Computed values

We ran DFT-r2SCAN on SrPt3Ge (Cmcm) and found that its elastic tensor component C44 is 50.3 GPa, its elastic tensor component C55 is 32.6 GPa and its elastic tensor component C66 is 45.0 GPa. We ran r²SCAN+rVV10 on Tl2SnIBrCl2 (I4mm, tetragonal) and found that its electron mass m* in the basal (ab) plane is 0.24 m₀ and its electron m* (∥ c) is 49 m₀. When K2BaPa2O7 (I4/mmm, tetragonal) is calculated with DFT-r2SCAN, the minimum protactinium–oxygen bond distance d_min is 2.01 angstrom, the minimum potassium–oxygen bond distance d_min is 2.61 angstrom and the minimum barium–oxygen bond distance d_min is 2.96 angstrom. We ran DFT-r2SCAN on RbLi3Pa4O12 (Im-3, cubic) and found that its energy above the convex hull is 88 meV/atom, its atomization energy per atom is 6.57 eV atom⁻¹, its D_calc is 7.28 g/cm³ and its E_form (SOC) is -3.333 eV atom⁻¹. When CuAgCoBr4 (I-4, tetragonal) is calculated with DFT-r2SCAN (remark: without LO-TO splitting), the highest-frequency Γ mode without LO–TO splitting is 233 1/cm. When Sr3EuRhO6 (R-3c) (at 300 K) is calculated with DFT-r2SCAN, the lattice thermal conductivity along the a axis within a single 100 nm grain is 2.6 W/(m·K), the single-grain lattice thermal conductivity κl (b axis, 100 nm grain) is 2.6 W/(m·K) and the lattice thermal conductivity along the c axis within a single 100 nm grain is 4.4 W/(m·K). When MnCu2Zn8 (P-1, triclinic) is calculated with DFT-r2SCAN, the resistivity–mean free path product along the worst axis is 18.0 ×10⁻¹⁶ Ω m². We ran DFT-PBEsol on Ir8Ni (I4/mmm, tetragonal) ((110)-plane biaxial strain: +2%) and found that its average volume per atom is 14.1 Å3/atom. When RbGdTe4 (P4/nbm, tetragonal) is calculated with r²SCAN+rVV10, the average volume per atom is 35.4 Å3/atom. When RbGdTe4 (P4/nbm) is measured, the volume is 35.29 Å³/atom (diffraction). We ran r²SCAN+rVV10 on La6SiP2S3 (C2/m, monoclinic) and found that its La 5d PDOS at EF (states/eV/La atom) is 0.46, its La 4f PDOS at EF (states/eV/La atom) is 0.070, its Si 3p PDOS at EF (states/eV/Si atom) is 0.18, its P 3p PDOS at EF (states/eV/P atom) is 0.063 and its S 3p PDOS at EF (states/eV/S atom) is 0.050. We ran DFT-r2SCAN on Sr2Ir3PdGe4 (P-4m2) and found that its minimum iridium–germanium bond distance d_min is 2.49 angstrom, its minimum palladium–germanium bond distance d_min is 2.53 angstrom and its minimum strontium–germanium bond distance d_min is 3.30 angstrom. When cubic BaFeO3 (Pm-3m, cubic) is calculated with DFT-HSE06, the minimum optical phonon frequency ω_min at the Γ point (imaginary modes negative) is 136.7 1/cm. When Mg8PdCu2 (C2/m, monoclinic) is calculated with DFT-r2SCAN, the copper electric field gradient (Vzz) is 1.36 ×10²¹ V/m², the copper electric field gradient (EFG) asymmetry parameter is 0.82, the abs(CQ) for Cu is 7.26 MHz and the highest nuclear quadrupole resonance frequency of copper is 4.02 MHz. We ran DFT-HSE06 on ZnFeF5 (P-1, triclinic) and found that its calculated bandgap is 4.60 eV. We ran r²SCAN+U on K5UBr8 (I-4, tetragonal) and found that its VB effective density of states at 300 K is 5.9e+20 cm^-3, its E(VB) − E(VB−1) in the spin channel of the valence-band maximum is 0.08 eV and its absolute energy difference between the majority- and minority-spin VBMs is 1.68 eV. When Ba2UF8 (I4/mmm, tetragonal) is calculated with r²SCAN+U, the Bader partial charge averaged over Ba sites is 1.75 e, the Bader partial charge averaged over U sites is 2.89 e and the Bader partial charge averaged over F sites is -0.80 e.